Calculated properties

Formula, Symmetry, System, Theory, Remark, Result, measured
LiCaMgSiN3, C2/m, at 300 K, DFT-r2SCAN, -, cubic forces at classical thermal displacements percent of harmonic 14; four phonon percent of heat carrying phonons scattering 11; tunnelling percent of conductivity 11, -
Ga2GeSe, I-42d, Ge on Se's site, r2SCAN with HSE06 band edges, further charges may be stable, transition level above valence band (0/-1) 0.28 eV; transition level below conduction band (0/-1) 0.92 eV; transition level above valence band (-1/-2) 0.55 eV; transition level below conduction band (-1/-2) 0.65 eV, -
IrCu5, P4/mmm, -, r2SCAN+SOC, -, volume 12.0 Å³ per atom, -
SrLa2Ni, "R3m, no. 160", -, DFT-r2SCAN, -, states at the Fermi level 0.96 per eV per atom, -
Ca7Ni4Sn13, P4/m, -, DFT-r2SCAN, -, mean Bader charge (Ca) 1.36 e; mean Bader charge (Ni) -0.60 e; mean Bader charge (Sn) -0.55 e, -
In3Y4BN8, "P3m1, no. 156", pressure: 10 GPa, DFT-r2SCAN, -, electron effective mass 0.16 electron masses, -
ZnP2, Pna21, -, DFT-r2SCAN, -, electronic permittivity 8.94; ionic permittivity 0.92; refractive index 2.99; birefringence 0.138; reflectance below the gap 0.249; electronic polarisability 10.2 Å³ per formula unit, "ZnP2 (P41212): refractive index = 3.115 (single crystal, at 632.8 nm, along c, 293 K)"
Na2Si2O5, "P2_1, no. 4", -, DFT-HSE06, -, computed band gap 6.34 eV, -
LaYNi4Sn2, P-6m2, -, DFT-r2SCAN, -, field gradient Vzz (Sn) 14.6 ×10²¹ V/m²; field gradient's asymmetry (Sn) 0.00, -
ZnTiO3 (10-14) (R-3) on top of CdS (110) (F-43m), -, -, r2SCAN+rVV10 with HSE06 band edges, -, valence offset (film less substrate) -1.48 eV; conduction offset (film less substrate) 1.17 eV, -
amorphous Sn57Mg24In11Ga8 oxide, -, -, DFT-r2SCAN, a learned potential made the glass, static dielectric constant 14.5, -
TaNbB3, "Cmcm, no. 63", -, DFT-r2SCAN, -, bulk modulus 300 GPa, -